DFT results

Task: estimate the r2SCAN+rVV10 shifted to the HSE06 gap result for C12H12CoN2O6V2 (P-1).
Answer: refractive index (589 nm, 48° from c) 1.85, refractive index for 589 nm light polarised at an angle of 36° to the a-axis 1.92 and 589 nm refractive index along an indicatrix axis inclined at 39° to b 1.98

Q: What does DFT (r2SCAN) give for Lu2SrSe4 (Fd-3m)?
A: The volume is 31.0 Å³/atom.

Q: What does r2SCAN+rVV10 give for ZrTe3 (Cmcm) (remark: elastically unstable)?
A: The ρ is 6.57 g/cc.
Experimentally, ZrTe3 (P21/m) has a density of 6970 kg/m³.

Q: What does r2SCAN+SOC give for strontium manganite (SrMnO3) (R-3c) (ISPIN = 1)?
A: The calculated band gap E_g is 0.00 eV.
Experiment gives SrMnO3 (4H hexagonal perovskite, P63/mmc) a band gap of 2.5 eV (film, UV-Vis transmission).

Task: estimate the DFT (PBEsol) result for NiNaBaF6 (C2).
Answer: net magnetic moment μ 0.11 Bohr magnetons per atom

Q: What does DFT (r2SCAN) give for InAuS2 (R-3m)?
A: The E_f is -0.54 eV/atom.

Task: estimate the DFT (LDA) result for Cd2AgSc (Fm-3m).
Answer: stiffness matrix element C44 83.66 GPa and Voigt-Reuss-Hill Poisson ratio ν_VRH 0.334

Q: What does DFT (r2SCAN) give for Ag3LiF4 (Pmn2_1)?
A: The ⟨q_Bader⟩(Li) is 0.91 e, the ⟨q_Bader⟩(Ag) is 0.73 e and the ⟨q_Bader⟩(F) is -0.77 e.

Task: estimate the DFT (PBEsol) result for GaIrGe (F-43m).
Answer: density of electronic states g(E) within roughly 0.2 eV on either side of the Fermi level 0.564 states/eV per atom, average electron speed at the Fermi level 6.842 10⁵ m/s, Voigt–Reuss–Hill shear modulus 18.87 GPa, polycrystalline Young's modulus (Hill) 54.32 GPa, stiffness matrix element C11 170.1 GPa and stiffness matrix element C12 138.5 GPa

Task: estimate the r2SCAN+rVV10 result for Ca3Se2S (Immm).
Answer: effective mass of electrons along the crystallographic b axis 0.39 m₀, m_e* along a 0.41 m₀ and m_e*[001] 0.42 m₀

Q: What does r2SCAN+D3(BJ) give for H5NCl2 (Imm2) (strained +1.8% in shear between [010] and [001])?
A: The m_e* is 0.46 m₀.

Task: estimate the DFT (r2SCAN) result for Ba3Pt3Ga8 (Immm).
Answer: elastic shear modulus 31.7 GPa, Young modulus 80.6 GPa, ν 0.27, ρ 8.12 g/cc, bulk modulus B 56.0 GPa and elastic anisotropy index Aᵁ 0.44

Q: What does DFT (r2SCAN) give for Pt2PdCaO6 (Cmmm)?
A: The m_e*[001] is 1.7 m₀, the m_e* along a is 2.4 m₀ and the effective mass of electrons along the crystallographic b axis is 4.4 m₀.

Q: What does DFT (r2SCAN) give for Sn5AgCa2 (I-42m)?
A: The spectral width of the indefinite-permittivity range is 0.00 eV and the mean imaginary dielectric constant ε₂ due to interband transitions at wavelengths of 800 to 2500 nm is 50.

Q: What does r2SCAN+rVV10 give for Al4(P2S6)3 (C2)?
A: The upper bound on the polarization switching barrier is 76.7 meV atom⁻¹, the upper bound on the polar well depth is 54.0 meV atom⁻¹, the intrinsic coercive field E_c (upper bound) is 99.3 MV/cm and the energy of the nonpolar reference structure relative to the polar phase is 54.0 meV atom⁻¹.

Task: estimate the r2SCAN+U result for Fe10BiO16 (C2/m).
Answer: highest magnetic moment on any atom 3.96 Bohr magnetons, magnetization 1.07 T and lowest energy among non-FM spin configurations, referenced to FM -123 meV per magnetic atom